DFT results

We ran r2SCAN meta-GGA on V3Ru2 in C2/m and found that its average volume per atom is 13.2 Å3/atom.
When Rb4CuHg3F12 in I4/mmm is calculated with r2SCAN meta-GGA, the average volume per atom is 17.7 Å3/atom.
When Ba2Li6In in P-3m1 (-1.5% uniaxial strain along [0001]) is calculated with GGA-PBEsol, the average volume per atom is 27.7 Å3/atom.
When MgPuF6 in Fm-3m is calculated with r2SCAN meta-GGA, the average volume per atom is 17.8 Å3/atom.
When Hf2GeTe2 in R-3m is calculated with r2SCAN+D4, the average volume per atom is 26.0 Å3/atom.
We ran HSE06+D3 on KBC2NH9 in P2_1/c and found that its average volume per atom is 9.5 Å3/atom. Experiment gives KBC2NH9 (P21/c) a volume of 10.19 Å³/atom (173 K, diffraction).
When ScZrMnCo3 in R3m is calculated with r2SCAN meta-GGA, the average volume per atom is 14.2 Å3/atom.
When KNaCrO4 in P3m1 is calculated with r2SCAN meta-GGA, the average volume per atom is 15.1 Å3/atom.
We ran PET-OMAD-S (machine-learned potential) on MgCdGe in F-43m and found that its average volume per atom is 21.7 Å3/atom.
We ran HSE06 hybrid DFT on IrAg3 in Cmmm and found that its average volume per atom is 16.4 Å3/atom.
When Tc3O8 in P4/mmm is calculated with r2SCAN meta-GGA, the average volume per atom is 14.7 Å3/atom.
We ran GGA-PBEsol on BaLaNaS3 in Cmcm and found that its average volume per atom is 26.3 Å3/atom.
We ran MACE-MPA-0 (machine-learned potential) on SbAl2B2As5 in R3m and found that its average volume per atom is 21.1 Å3/atom.
When RbY(TeO3)2 in Pnma is calculated with r2SCAN meta-GGA, the average volume per atom is 18.2 Å3/atom. In experiments on it, the volume is 17.90 Å³/atom (298 K, diffraction).
When NbRuZn2 in P4/mmm is calculated with r2SCAN meta-GGA, the average volume per atom is 14.8 Å3/atom.
We ran r2SCAN meta-GGA on CsCl-type ruthenium monoaluminide and found that its average volume per atom is 13.3 Å3/atom. As measured, it has a volume of 13.39 Å³/atom (diffraction).
When BiSbTe4 in Cm is calculated with r2SCAN+rVV10, the average volume per atom is 34.6 Å3/atom.
We ran GGA-PBEsol on ZrNbBi in Fmmm and found that its average volume per atom is 21.8 Å3/atom.
We ran r2SCANh on Ni3P in I-4 and found that its average volume per atom is 10.5 Å3/atom. Measurements on Ni3P (I-4) find a volume of 10.98 Å³/atom (diffraction).
When NiMn2Ti3(PO4)6 in R3 is calculated with r2SCAN+U, the average volume per atom is 12.3 Å3/atom.
When Ag16Cd7Ge8WTe8Se24 in P1 is calculated with r2SCAN+rVV10, the average volume per atom is 27.2 Å3/atom.
We ran HSE06 hybrid DFT on NaSnO(AsO4) in C2/c and found that its average volume per atom is 12.9 Å3/atom.
When PbHg2ZnTe4 in Pmm2 is calculated with r2SCAN+rVV10+SOC, the average volume per atom is 35.2 Å3/atom.
When La4IrSi in P21/m is calculated with r2SCAN meta-GGA, the average volume per atom is 30.4 Å3/atom.
When NbZnAl2 in P4/mmm is calculated with r2SCAN+rVV10, the average volume per atom is 15.2 Å3/atom.
When AgIn3Sb2Te2 in P-4m2 is calculated with optB88-vdW, the average volume per atom is 36.4 Å3/atom.
We ran r2SCAN meta-GGA on Rh5PdZn6 in Cmmm and found that its average volume per atom is 13.4 Å3/atom.
We ran HSE06 hybrid DFT on Zn3In2Se6 in R3 and found that its average volume per atom is 26.1 Å3/atom.
We ran r2SCAN meta-GGA on Ta3SiC in Cmcm and found that its average volume per atom is 14.2 Å3/atom.
We ran r2SCAN+rVV10 on Ba2PdAgSb2 in P-6m2 and found that its average volume per atom is 30.5 Å3/atom.
When CdVSbO6 in P-31c is calculated with r2SCAN meta-GGA, the average volume per atom is 12.1 Å3/atom.
We ran GGA-PBEsol on YZr4TiGe4 in P4/m and found that its average volume per atom is 19.0 Å3/atom.